Computed values

1. beta-MoGe2 [I4/mmm]: WC lowest optical phonon at the zone centre (negative if imaginary) 190.1 cm⁻¹
2. Sr2MgZn6 [P-3m1]: r²SCAN mean Bader basin volume (Sr) 20.0 Å³, mean Bader basin volume (Mg) 10.8 Å³, mean Bader basin volume (Zn) 23.7 Å³
3. Cu4CdZnSn2S8 [P-42m], Sb on Sn's site, site 1d at 0.5 0.5 0, in the growth that favours it most: r2SCAN with HSE06 band edges formation energy with Fermi level in mid gap 0.84 eV
4. Pt2TeSe3 [C2/m]: r2SCAN+rVV10 shifted to the HSE06 gap calculated onset above band gap 0.77 eV, onset of direct absorption at 10 per μm 1.50 eV, direct absorption at 589 nm 46 per μm, efficiency of an ideal solar cell 0.5 μm thick by direct absorption 4.7 %
5. CaPd8Cu4 [I4/mmm]: r²SCAN volume 14.9 Å³ per atom
6. Ba3Zr2MoO9 [C2/m]: r2SCAN+U shifted to the HSE06 gap refractive index at long wavelengths 2.21, electronic permittivity 4.87, refractive index at 589 nm 2.31, birefringence at long wavelengths 0.025, birefringence at 589 nm 0.036, onset of direct absorption at 1 per μm 3.07 eV
7. SrMg5Sn2 [Immm]: r²SCAN interband ε2 (0.5 eV) 16, interband ε2 (0.75 eV) 22, interband ε2 (1 eV) 25, interband ε2 (1.25 eV) 22, interband ε2 (1.5 eV) 23, interband ε2 (2 eV) 29
8. LaNpO2Cl2 [P4mm]: r²SCAN volume 19.0 Å³ per atom
9. CsHP2O6 [P-1]: r²SCAN electron effective mass 0.53 electron masses
10. germanium diiodide/lead iodide vdW heterojunction: HSE06 with r2SCAN's spin-orbit shift calculated lower sheet's gap 2.54 eV, calculated upper sheet's gap 2.66 eV
11. BaSrCa2Sb2O [I4mm]: r2SCAN+rVV10 and r2SCAN strongest Raman line 118 cm-1, strongest Raman line percent of area 33, strongest Raman line efficiency 430 ×10⁻⁹ per cm per sr, total Raman efficiency 1300 ×10⁻⁹ per cm per sr, mean electronic permittivity 7.68
12. NiSn(BO3)2 [R-3]: Boltzmann equation in r2SCAN+U (remark: without scattering by spins) ratio of the best direction's lattice thermal conductivity to the worst's at 300 K by the Boltzmann equation in r2SCAN+U 1.25, lattice thermal conductivity in its worst direction at 300 K by the Boltzmann equation in r2SCAN+U 14.62 W/(m K), mean lattice thermal conductivity at 300 K by the Boltzmann equation in r2SCAN+U 17.10 W/(m K), mean lattice thermal conductivity in r2SCAN+U at 300 K in grains of 50 nm 7.5 W/(m K)
13. ε-dititanium nitride: r²SCAN volume 12.3 Å³ per atom; vs lab value: volume = 12.37 Å³/atom (diffraction)
14. BaAcAgS3 [Cmcm]: r2SCAN + SOC valence split off energy 0.052 eV, valence spin splitting 0.00 meV, valence spin splitting coefficient α 0.00 eV Å, conduction spin splitting 0.00 meV, conduction spin splitting coefficient α 0.00 eV Å
15. Hf2Ru [P4/mmm]: HSE06 lowest optical phonon at the zone centre (negative if imaginary) 67.65 cm⁻¹
16. La8Sb3Te4S [R-3m]: r2SCAN+rVV10 states at the Fermi level per eV per atom of its element (La 5d) 0.69, states at the Fermi level per eV per atom of its element (La 4f) 0.13, states at the Fermi level per eV per atom of its element (Sb 5s) 0.002, states at the Fermi level per eV per atom of its element (Sb 5p) 0.080, states at the Fermi level per eV per atom of its element (Te 5s) 0.003, states at the Fermi level per eV per atom of its element (Te 5p) 0.069